Simulation summary

formula & symmetry & system & functional & remark & result & experiment \\
\hline
Zr2CSb & P63/mmc & - & DFT-r2SCAN & - & formation energy -0.9 eV/atom & - \\
rhenium ditelluride & P$\bar{1}$ & (001) surface plane & HSE06, as a correction to r2SCAN+rVV10 & - & surface ionisation energy by HSE06 4.18 eV; surface electron affinity by HSE06 at the most stable face 3.80 eV & - \\
intermetallic SrMg$_9$Ga$_2$ & I4$_1$/amd & - & DFT-r2SCAN & - & absorption of a small sphere in water (400 to 700 nm) 9.5 μm²/μm³; absorption of a small sphere in water (700 to 1350 nm) 2.4 μm²/μm³ & - \\
intermetallic Pt$_{12}$AgSn$_3$ & P4/mmm & - & DFT-r2SCAN & - & resistivity times mean free path along worst axis 34.2 ×10⁻¹⁶ Ω m² & - \\
Si$_{37}$S$_{63}$ glass (at.%) & - & - & DFT-r2SCAN & a learned potential made the glass & static dielectric constant 4.895 & - \\
ZrRh2Li & P4/mmm & - & DFT-PBEsol & - & lowest optical phonon at the zone centre (negative if imaginary) 121.7 cm⁻¹ & - \\
pyrite-type platinum diarsenide & - & point defect V$_{As}$ & r2SCAN with HSE06 band edges & further charges may be stable & unpaired electrons (charge 0) 1; unpaired electrons (charge -1) 0.00 & - \\
Sn2SiS4 & P21/m & - & r2SCAN+rVV10 & - & energy above hull 30 meV/atom; cohesive energy 4.03 eV/atom; density 3.87 g/cm³; formation energy with spin-orbit coupling -0.588 eV/atom & Sn2SiS4 (monoclinic, P21/c): density 3.869 g/cm³ (X-ray density) \\
CN₂Nb₃W & Imm2, #44 & - & DFT-PBEsol & - & reflectance at 589 nm 59.68 %; refractive index at 589 nm 3.752; refractive index at 193 nm 1.885; extinction coefficient at 193 nm 2.100 & - \\
orthorhombic cesium calcium iodide & Pnma & ion: Mn2+ & a hybrid's calculation of manganese's light (HSE06 ΔSCF on r2SCAN+U's structure, scaled to measurement) & - & energy of Mn²⁺'s emission 2.177 eV & - \\
ScSbTe$_3$ & Pnma & - & r2SCAN+SOC & The undoped crystal's own electrons and holes change the coefficient by 10 μV/K or more up to 10¹⁸ per cm³ at 600 K and up to 10¹⁹ at 900 K, and the second set's often at heavier doping and lower temperature too. Those values hang on the gap, and on giving electrons and holes the same relaxation time. r2SCAN usually makes a gap too narrow. HSE06 gives these bands a gap of 0.95 eV & undoped Seebeck coefficient (600 K) -86 μV/K; undoped Seebeck coefficient (900 K) -33 μV/K & - \\
lanthanum tantalum oxide (LaTa$_3$O$_9$) & Pnma & point defect Ta$_{La}$ & r2SCAN with HSE06 band edges & further charges may be stable & unpaired electrons (charge +2) 0.00; unpaired electrons (charge +1) 1; unpaired electrons (charge -4) 0.00 & - \\
Hg2PCl2 & C2/m & - & r2SCAN+rVV10 & - & energy above hull 0.0 meV/atom; cohesive energy 2.16 eV/atom; density 7.09 g/cm³; formation energy with spin-orbit coupling -0.629 eV/atom & - \\
Ge$_3$BrCl$_5$ & C2/m & - & r2SCAN+rVV10 & - & energy above hull 79 meV/atom; cohesive energy 3.06 eV/atom; density 3.21 g/cm³ & - \\
Sc$_5$Si$_3$/Si(111) interface, with segregated In & - & - & r2SCAN with HSE06 band edges & this method failed its lab check & electron barrier 0.23 eV; hole barrier 0.89 eV & - \\
Li2B6O9F2 & Cc & holes & r2SCAN+SOC & The holes are so heavy that they may hop rather than move in bands, which the calculation assumes & Seebeck coefficient at 300 K (doping 1e+18 per cm³) 728 μV/K; Seebeck coefficient at 300 K (doping 1e+19 per cm³) 530 μV/K; Seebeck coefficient at 300 K (doping 1e+20 per cm³) 331 μV/K; Seebeck coefficient at 300 K (doping 1e+21 per cm³) 130 μV/K & - \\
tantalum(V) nitride & Cmcm & (110) surface plane, terminated by 2 N, with N beneath & DFT-r2SCAN & - & filled surface states above valence top 0.14 eV; tensile surface stress averaged over directions 2.4 N/m & - \\
Tl$_2$Zn(H$_2$P$_2$O$_7$)$_2$·2H$_2$O & P$\bar{1}$ & - & DFT-r2SCAN & - & bulk over shear modulus 2.08; longitudinal sound speed 3.16 km/s; transverse sound speed 1.71 km/s; mean sound speed 1.91 km/s; Debye temperature 249 K; minimum lattice thermal conductivity 0.70 W/(m K) & - \\
CsKCeI$_5$Br & Cm & (1+1) SL & DFT-r2SCAN & - & mean distance from Cs to its 12 nearest neighbours 4.187 Å; mean distance from K to its 12 nearest neighbours 4.170 Å & - \\
intermetallic Nb$_6$NiPt & Pm$\bar{3}$ & - & SevenNet-l3i5 (machine-learned potential) & - & bulk modulus 197 GPa & - \\
intermetallic PdAgZn$_{14}$ & P4/mmm & - & DFT-r2SCAN & - & field gradient Vzz (Pd) -1.17 ×10²¹ V/m²; field gradient's asymmetry (Pd) 0.00; quadrupole coupling size (Pd) 18.7 MHz; highest NQR line (Pd) 5.60 MHz; field gradient Vzz (Ag) -1.09 ×10²¹ V/m²; field gradient's asymmetry (Ag) 0.00 & - \\
CrVO4-type vanadium(III) phosphate & - & (111) surface plane & DFT-r2SCAN & - & surface energy 1.1 J/m2 & - \\
Hf₂MnPt₄V & Cmmm, #65 & - & PET-OMat-S (machine-learned potential) & - & lowest optical phonon at the zone centre (negative if imaginary) 74.68 cm⁻¹ & - \\
C$_{26}$H$_{18}$Se$_2$ & P$\bar{1}$ & external pressure of 0.5 GPa & HSE06+D3(BJ) & doubtful & electron effective mass 7.57 m_e & - \\
EuTiO$_3$Br & C2/m & - & DFT-r2SCAN & - & electron effective mass 6.00 m_e & - \\
Ag$_2$HgGeSe$_2$S$_2$ & Fmm2 & - & r2SCAN+rVV10 & - & elastic constant (C11) 74.2 GPa; elastic constant (C12) 38.2 GPa; elastic constant (C13) 49.6 GPa; elastic constant (C22) 94.2 GPa; elastic constant (C23) 56.6 GPa; elastic constant (C33) 73.2 GPa & - \\
lithium silver antimonide (LiAgSb) & F$\bar{4}$3m & (111) surface plane & DFT-r2SCAN & - & surface energy 0.6 J/m2 & - \\
magnesium aluminum selenide (MgAl$_2$Se$_4$) & I$\bar{4}$ & - & r2SCAN+rVV10 & - & volume 25 Å³/atom & - \\
FeF2 & C2/m & - & r2SCAN+U & - & energy above hull 39 meV/atom; density 4.08 g/cm³ & FeF2 (rutile, P42/mnm): density 4.28 g/cm³ \\
SiB$_4$O$_8$ & Pba2 & - & DFT-r2SCAN & - & electronic permittivity by r2SCAN 2.62 & - \\
cesium europium fluoride (Cs$_3$EuF$_6$) & R$\bar{3}$m & - & DFT-r2SCAN & - & energy above hull 20 meV/atom; cohesive energy 4.29 eV/atom; density 4.23 g/cm³ & - \\
InAl$_5$As$_3$Sb$_3$ & P3m1 & under biaxial strain of -1% in the (11$\bar{2}$0) plane & DFT-r2SCAN & - & volume 27 Å³/atom & - \\